{"compound": "BiSb3O9", "space_group": "#11", "system": "bismuth-site tin, host decomposition products as atomic reservoirs", "method": "r²SCAN with HSE06 band edges", "formation energy with Fermi level at valence band top (charge 0) [eV]": 2.04, "formation energy with Fermi level at valence band top (charge -1) [eV]": 4.30}
{"compound": "Cr3Si-type Ta3Si", "system": "neutral tantalum vacancy", "method": "r2SCAN", "change of the net moment by a vacancy [μB]": 0.00}
{"compound": "Pb2CdO2Cl2", "space_group": "C2/m", "system": "(20-3) surface, ending in Pb over O, Cl and O and, on the other side, ending in Cl over Pb, Cd and O", "method": "r²SCAN+rVV10", "mean surface energy [J/m²]": 0.39, "mean tensile surface stress averaged over directions [N/m]": 0.2}
{"compound": "Bi2PtO4", "space_group": "P4/ncc", "method": "r2SCAN", "interband ε2 (3 eV)": 3.5, "interband ε2 (5 eV)": 5.9}
{"compound": "SiS2", "space_group": "#14", "system": "electrons as charge carriers", "method": "HSE06+SOC", "highest power factor over relaxation time (with a coefficient of at least 100 microvolt per K, 300 K) [×10¹⁰ W/(m K² s)]": 4.0}
{"compound": "Mg3Si6P8", "space_group": "P4332", "system": "S on P's site, site 24e at 0.11 0.14 0.38", "method": "r²SCAN with HSE06 band edges", "zero phonon line (hole capture at charge -1) [eV]": 1.79, "relaxation energy (hole capture at charge -1) [eV]": 0.66, "mean phonon energy (hole capture at charge -1) [meV]": 26, "lower bound on the Huang Rhys factor (hole capture at charge -1)": 25.7, "classical barrier to nonradiative capture (hole capture at charge -1) [eV]": 0.48, "emission peak if radiative (hole capture at charge -1) [eV]": 1.13}
{"compound": "TlCuHfSe3", "space_group": "Cmcm", "method": "r²SCAN+SOC", "remark": "The undoped crystal's own electrons and holes change the coefficient by 10 μV/K or more up to 10¹⁸ per cm³ at 600 K and up to 10¹⁹ at 900 K, and the second set's often at heavier doping and lower temperature too. Those values hang on the gap, and on giving electrons and holes the same relaxation time. r2SCAN usually makes a gap too narrow. HSE06 gives these bands a gap of 1.19 eV", "undoped Seebeck coefficient (900 K) [μV/K]": -17}
{"compound": "CaFe4P4O16", "space_group": "#2", "method": "r²SCAN+U", "formation energy [eV per atom]": -2.3}
{"compound": "indium gallium oxide InGa7O12", "space_group": "#2", "method": "r2SCAN", "energy above hull [meV/atom]": 7, "cohesive energy [eV/atom]": 4.87, "density [g/cm³]": 6.04}
{"compound": "Au-Ag-Sn compound Au4Ag4Sn", "space_group": "#139", "system": "(110) facet, slab thickness = 18.9 Å", "method": "HSE06", "calculated band gap [eV]": 0.0}
{"compound": "Pd-Au compound PdAu", "space_group": "#221", "method": "HSE12s", "density of states within about 0.2 eV of the Fermi level [states/eV per atom]": 0.371, "mean Fermi velocity [10⁵ m/s]": 7.073}
{"compound": "antiperovskite Lu3AlC", "space_group": "Pm-3m", "method": "r2SCAN", "formation energy [eV per atom]": -0.6}
{"compound": "As2Te2Se", "space_group": "#166", "method": "r²SCAN+rVV10", "elongation of the equilibrium shape": 1, "flatness of the equilibrium shape": 1.73, "share of the equilibrium shape on its main form of face [%]": 39, "mean surface energy of the equilibrium shape [J/m²]": 0.26, "formation energy of a 5 nm particle [eV per atom]": 0.011, "sphericity of the equilibrium shape": 0.88}
{"compound": "vanadium silicide V5Si", "space_group": "#65", "system": "ε_biax = +2% in the (001) plane", "method": "PET-MAD-S 1.6 (machine-learned potential)", "volume [Å³ per atom]": 13}
{"compound": "barium palladium sulfide Ba6PdS5", "space_group": "#12", "method": "r²SCAN+rVV10", "distance to the next valence band [eV]": 0.94}
{"compound": "lithium magnesium indium antimonide LiMg2InSb4", "space_group": "#7", "system": "(010) facet", "method": "r2SCAN", "surface energy [J/m²]": 0.4}
{"compound": "cesium neptunium plutonium telluride Cs3NpPu3Te8", "space_group": "#166", "method": "r²SCAN+rVV10", "site moments (Np) [μB]": 3.34, "site moments (Pu) [μB]": 4.96}
{"compound": "lanthanum nickel gold nitride La2NiAuN", "space_group": "#123", "method": "r2SCAN", "absorption of a small sphere in water (400 to 700 nm) [μm²/μm³]": 28, "absorption of a small sphere in water (700 to 1350 nm) [μm²/μm³]": 8.2}
{"compound": "SnTiNbTaS8", "space_group": "#2", "method": "vdW-DF-cx", "remark": "doubtful: it includes the strain energy of another functional's geometry", "formation energy [eV per atom]": -1.0}
{"compound": "magnesium cadmium telluride MgCdTe2", "space_group": "#26", "system": "cadmium vacancy", "method": "r²SCAN+rVV10 with HSE06 band edges", "remark": "further charges may be stable", "unpaired electrons (charge +2)": 0.00, "unpaired electrons (charge -1)": 1, "unpaired electrons (charge -2)": 0.00}
{"compound": "2-MnP4", "measured": "MnP4 (monoclinic 8-layer (8L), C2/c): band gap 0.28 eV (single crystal, thermal gap, twice the resistivity activation energy, resistivity vs temperature)", "method": "HSE06+D3", "calculated least direct gap [eV]": 1.78}
{"compound": "Sc-Ni-Zn compound Sc3Ni4Zn4", "space_group": "#71", "method": "r2SCAN", "volume [Å³ per atom]": 15}
{"compound": "C5H6BiCl4N", "space_group": "#9", "method": "r²SCAN+rVV10 and r²SCAN", "strongest infrared line [cm-1]": 3370, "strongest infrared line's intensity [km/mol]": 921, "total infrared intensity [km/mol]": 3336, "highest polar longitudinal frequency [cm-1]": 3378}
{"compound": "Y-Zn-Al compound Y2Zn4Al3", "space_group": "#64", "method": "r2SCAN", "unscreened plasma energy of free electrons [eV]": 3.79, "least unscreened plasma energy over polarisations [eV]": 2.80, "lowest plasmon [eV]": 13.78, "plasmonic quality −ε1/ε2 at 633 nm": 0.31, "sunlight absorbed by an opaque piece [%]": 35, "daylight through a 10 nm film [%]": 21}
{"compound": "yttrium platinum silicide Y2Pt2Si", "space_group": "#15", "method": "r2SCAN", "electrons per atom (filled shells, Y 4d)": 2.0, "band centre from the Fermi level (filled shells, Y 4d) [eV]": -2.84, "electrons per atom (filled shells, Pt 5d)": 8.9, "band centre from the Fermi level (filled shells, Pt 5d) [eV]": -4.08, "electrons per atom (filled shells, Si 3p)": 3.1, "band centre from the Fermi level (filled shells, Si 3p) [eV]": -3.53}
{"compound": "a-Sn–Zn–Ga–O (25.4 at.% Sn, 9.2 at.% Zn, 2.2 at.% Ga and 63.2 at.% O)", "method": "r²SCAN+rVV10", "remark": "a learned potential made the glass", "Cahill-Pohl minimum thermal conductivity at 300 K [W/(m K)]": 0.98, "Cahill-Pohl minimum thermal conductivity at high temperature [W/(m K)]": 1.1, "longitudinal speed of sound [km/s]": 5.30, "transverse speed of sound [km/s]": 2.70}
{"compound": "scandium gallium oxide Sc3GaO6", "space_group": "#148", "system": "(21-34) facet, Sc2O3-terminated, with Sc2Ga2O6 beneath", "method": "r2SCAN", "surface energy [J/m²]": 1.4}
{"compound": "Co3Ni4Pt", "space_group": "Pmmm", "method": "r²SCAN+DMFT at 600 K with a fixed double counting", "magnetic ions' share of the states at the poorer edge of the gap by DMFT, taken as 0 if there is no gap or a wide band sets it [%]": 0.00}
{"compound": "LaMgZnGe2", "space_group": "I-4m2", "method": "r2SCAN", "plasma frequency [eV]": 4.76, "rms Fermi velocity [×10⁵ m/s]": 6.75, "resistivity times mean free path [×10⁻¹⁶ Ω m²]": 15.7, "lowest plasma frequency [eV]": 3.45, "highest plasma frequency [eV]": 6.64, "resistivity times mean free path along best axis [×10⁻¹⁶ Ω m²]": 8.66}
{"compound": "2H ε-GaSe", "measured": "band gap 2.0 eV (300 K)", "method": "r2SCAN", "calculated widest gap near the Fermi level [eV]": 1.425, "calculated gap between filled and empty levels [eV]": 1.425}
{"compound": "Cr2TaTe6", "space_group": "C2/m", "method": "r²SCAN+rVV10", "layer net moment [μB per formula unit]": 5.58, "layer thickness between outermost nuclei [Å]": 3.51, "layer spacing in the crystal [Å]": 6.75, "shortest contact between layers [Å]": 3.93}
{"compound": "tetragonal ZrSrO3", "measured": "density 5.3 g/cm³ (tetragonal perovskite, 1173 K, theoretical density), a = 5.85, c = 8.295 Å (tetragonal, high-temperature form, above 900 C)", "method": "r2SCAN", "density [g/cm³]": 5.412, "mean distance to the nearest neighbour [Å]": 2.196, "lattice constant a [Å]": 5.771, "lattice constant c [Å]": 8.358, "mean distance from Sr to its 12 nearest neighbours [Å]": 2.922}